Computed values

When CdSb2F12 in P-1 is calculated with r2SCAN+rVV10, the theoretical band gap is 5.01 eV.

In experiments on Pb2(VO)3(SeO3)5 (orthorhombic), the band gap is 3.14 eV. We ran mBJ on orthorhombic Pb2(VO)3(SeO3)5 in Pnma, No. 62 (structure optimized with r2SCAN+U) and found that its theoretical band gap is 3.38 eV.

Experimentally, SbSBr (Pnma) at ambient pressure has a band gap of 2.22 eV. We ran DD-r2SCANH on monoclinic antimony sulfide bromide in C2/m, No. 12 (P = 8 GPa) and found that its theoretical band gap is 1.85 eV.

When orthorhombic La2PaN4 in Pbam, No. 55 is calculated with HSE06, the theoretical band gap is 0.56 eV.

We ran HSE06+D3(BJ) on monoclinic C10H4Bi2S2 in P21/c, No. 14 (remark: doubtful: the cell isn't fully relaxed) and found that its theoretical band gap is 0.39 eV.

When YTa2Si2C in P4/mmm (on the lattice of YMo2Si2C) is calculated with rSCAN, the theoretical band gap is 0.00 eV.

Experimentally, Mg3Al2Si3O12 (Ia-3d) has a band gap of 8.7 eV (pyrope, 300 K, normal-incidence specular reflectance). We ran HSE06 on pyrope (Mg3Al2Si3O12) and found that its theoretical band gap is 7.08 eV.

When monoclinic LiBa2GaO4 in P21/m, No. 11 is calculated with HSE06, the theoretical band gap is 5.17 eV.

We ran HSE06 on monoclinic Tl2MnU2Se6 in C2/m, No. 12 and found that its theoretical band gap is 1.79 eV.

Experimentally, IrSb2 (P21/c) has a band gap of 0.98 eV (polycrystal, from high-temperature transport measurements). We ran HSE06 on monoclinic IrSb2 in P21/c, No. 14 and found that its theoretical band gap is 0.76 eV.

We ran PBEsol+SOC on tetragonal plutonium diselenide in P4/nmm, No. 129 (under biaxial strain of +0.5% in the (001) plane) and found that its theoretical band gap is 0.00 eV.

We ran HSE06 on tetragonal ReAlGe in I4mm, No. 107 and found that its theoretical band gap is 0.59 eV.

In experiments on GaAl3O6 (alloy, R-3c), the band gap is 7.88 eV (film, XPS energy-loss onset). We ran HSE06 on GaAl3O6 in R-3 and found that its theoretical band gap is 6.94 eV.

When AgCo(SeO3)2 in Pna21 is calculated with r2SCAN+U, the theoretical band gap is 1.72 eV.

We ran HSE06 on HfTiTl4Al6 in Amm2 and found that its theoretical band gap is 0.00 eV.

We ran r2SCAN on tetragonal SrCuF4 in I41/a, No. 88 and found that its theoretical band gap is 2.14 eV.

We ran r2SCANh on hexagonal KLuPo2 in P63/mmc, No. 194 and found that its theoretical band gap is 2.01 eV.

We ran r2SCAN on tetragonal TiPt14Cu in P4/mmm, No. 123 and found that its theoretical band gap is 0.00 eV.

When tetragonal MoSnS4 in I-4, No. 82 (at the lattice parameters of HfSnS4) is calculated with HSE06, the theoretical band gap is 0.30 eV.

When rhombohedral CaPdH6 in R-3m, No. 166 is calculated with HSE06, the theoretical band gap is 2.22 eV.

Experiment gives bulk Pd5Te (phase not stated) a band gap of 0 eV (a metal, no gap). When a (110)-oriented monoclinic Pd5Te surface in C2/m, No. 12 (d_slab = 9.2 Å) is calculated with r2SCAN, the theoretical band gap is 0.00 eV.

We ran HSE06 on monoclinic Na3UGe2Se6 in C2/m, No. 12 and found that its theoretical band gap is 1.48 eV.

When Sn4S6SeTe in R3m (+5.4% shear strain between [11-20] and [0001]) is calculated with WC, the theoretical band gap is 0.16 eV.

When tetragonal NbTiGe in I4/mmm, No. 139 is calculated with r2SCAN, the theoretical band gap is 0.00 eV.